DFT results

With GFN1-xTB (tight binding), we obtain for Ga$_2$Al$_2$As$_3$Sb (Fmm2) a VRH shear modulus G of 24.28 GPa, a Young's modulus E in the Hill approximation of 64.35 GPa, a Poisson's ratio ν$_H$ in the Hill approximation of 0.325, a Vickers hardness predicted by an empirical model of 3.667 GPa, a polycrystalline longitudinal elastic wave velocity v$_l$ of 4.467 km/s and a S-wave velocity of the polycrystalline material of 2.274 km/s.

With DFT-r2SCAN, we obtain for Fe$_3$Co (C2/m) a single-crystal elastic constant C44 of 119 GPa, a single-crystal elastic constant C55 of 116 GPa, a single-crystal elastic constant C66 of 71.7 GPa, a single-crystal elastic constant C15 of -5.0 GPa, a single-crystal elastic constant C25 of -21.4 GPa and a single-crystal elastic constant C35 of 40.0 GPa.

Calculations on TlBr2 (Pnna) with r2SCAN+rVV10 shifted to the HSE06 gap yield a calculated E$_{onset}$ − E$_g$ of 0.34 eV, an optical absorption edge at 10 μm⁻¹ (direct transitions only) of 2.90 eV, an α$_{direct}$ at λ = 589 nm of 0.00 per μm and an ideal solar conversion efficiency of a 0.5 micron thick PV cell without phonon-assisted absorption of 9.7 %.

With DFT-HSE06, we obtain for rutile SnO$_2$ a calculated VBM–CBM gap of 2.93 eV. In the lab, it shows a band gap of 3.8 eV (rutile, powder, UV-vis-NIR diffuse reflectance).

Calculations on kyawthuite (BiSbO$_4$) with DFT-r2SCAN yield a 6s orbital population per Bi atom (occupied states) of 1.7, a centroid of the occupied Bi 6s PDOS (E$_{VBM}$ = 0) of -7.76 eV, a 6p orbital population per Bi atom (occupied states) of 1.3, a centroid of the occupied Bi 6p PDOS (E$_{VBM}$ = 0) of -3.40 eV, a 5s orbital population per Sb atom (occupied states) of 0.7 and a centroid of the occupied Sb 5s PDOS (E$_{VBM}$ = 0) of -8.03 eV.

Calculations on CuIn$_2$AsTe$_2$ (I$\bar{4}$m2) with HSE06 + SOC yield an undoped a-axis Seebeck coefficient at 300 K of -559 μV K⁻¹, an undoped a-axis Seebeck coefficient at 600 K of -283 μV K⁻¹, an undoped a-axis Seebeck coefficient at 900 K of -190 μV K⁻¹, an undoped thermopower at 600 K with ∇T along c of -281 μV K⁻¹ and an undoped thermopower at 900 K with ∇T along c of -193 μV K⁻¹.

Calculations on electrons in Cu3P (P63cm) with r2SCAN + SOC (remark: The undoped crystal's own electrons and holes change the coefficient by 10 μV/K or more up to 10²⁰ per cm³ at 300 K, up to 10²¹ at 600 K and up to 10²¹ at 900 K, and the second set's often at heavier doping and lower temperature too. Those values, of which some even have their sign reversed, hang on the overlap, and on giving electrons and holes the same relaxation time. r2SCAN can close a real gap) yield a 900 K Seebeck coefficient when doped to 1e+18 carriers per cubic centimeter of 33 μV K⁻¹, a 900 K Seebeck coefficient when doped to 1e+19 carriers per cubic centimeter of 32 μV K⁻¹, a 900 K Seebeck coefficient when doped to 1e+20 carriers per cubic centimeter of 28 μV K⁻¹ and a 900 K Seebeck coefficient when doped to 1e+21 carriers per cubic centimeter of -35 μV K⁻¹.

With AM05, we obtain for Sc$_2$IrNi$_3$ (R$\bar{3}$m) a DOS within ~0.4 eV of E$_F$ of 0.903 states/eV per atom.